Crystal	Symmetry	System	experiment	Theory	Remark	Result
C	Fd-3m	-	volume 5.67 Å³/atom (293 K, diffraction)	r2SCAN	-	atomic volume 6 Å³ per atom
Ag2BeGeTe4	I-4	temperature: 600, bands: hse06, carriers: electrons, doping: 19	-	perturbation theory (r2SCAN)	-	ε_∞ (AMSET input) 11.3
Au6 Pd1 Sn1	P-6m2, #187	-	-	r2SCAN	metallic, and in good metals electrons carry most of the heat	bulk modulus divided by modulus of rigidity 6.99; longitudinal acoustic velocity 3.16 km/s; sound velocity v_T (shear mode) 1.10 km/s; mean sound speed 1.25 km/s; Debye temperature θ_D 142 K; minimum lattice thermal conductivity 0.44 W/m-K
ZnSc2O4	Fd-3m	-	-	r2SCAN with spin–orbit coupling	-	spin-orbit split-off energy 0.017 eV; energy separation of the spin-split valence bands 0.00 meV; coefficient α of the SOC-induced valence-band spin splitting 0.00 eV Å; conduction band spin-splitting energy 0.00 meV; spin-splitting strength α in the conduction band 0.00 eV Å
a-Ge31Sb31Se38 (at.%)	-	-	-	r2SCAN	a learned potential made the glass	dielectric constant κ (static) 26.025
Bi1 Lu1 O3	C2/c, #15	H interstitial defect (H_i)	-	DD-RSH-CAM	-	(+1/-1) defect level above the top of the valence band 4.06 eV; (+1/-1) defect level below the bottom of the conduction band 0.84 eV
Ge4 Ni7	Cmcm, #63	(111) surface plane, no spin	-	r2SCAN	-	specific surface energy 1.5 J/m²
O16 P4 Sb3 V1	Pm, #6	-	-	r2SCAN+U shifted to the HSE06 gap	-	long-wavelength refractive index 1.87; high-frequency dielectric constant ε_∞ 3.50; refractive index n (λ = 589 nm) 1.92; long-wavelength birefringence 0.090; double refraction for 589 nm light 0.105; photon energy at which the direct absorption coefficient reaches 1 μm⁻¹ 3.83 eV
X2-Lu2SiO5	-	Si-site P (P_Si), in the growth that favours it most	-	r2SCAN with HSE06 band edges	further charges may be stable	defect formation energy of the +1 charge state for E_F at the valence band edge -3.54 eV; defect formation energy of the -1 charge state for E_F at the valence band edge 6.96 eV
H6 K2 O6 Pb1	R-3, #148	at 300 K	-	r2SCAN	-	lattice thermal conductivity 2.0 W/m-K; κ_lat without phonon-isotope scattering 2.0 W/m-K; phonon thermal conductivity κ_ph in grains of size 100 nm 1.7 W/m-K; lattice contribution to the thermal diffusivity 0.86 mm²/s; volumetric heat capacity at constant volume 2.30 MJ/(m³ K)
Al1 As1	-	-1% biaxial strain in the (111) plane	unstrained Al1 As1 (F-43m): volume 22.67 Å³/atom (diffraction)	PBEsol	-	atomic volume 23 Å³ per atom
CaF2-type NiSi2 (110)/chalcopyrite AgAlTe2 (101) interface	-	-	-	r2SCAN+rVV10	-	shortest interatomic distance across the interface 2.41 angstrom; potential step due to the interface dipole 0.303 eV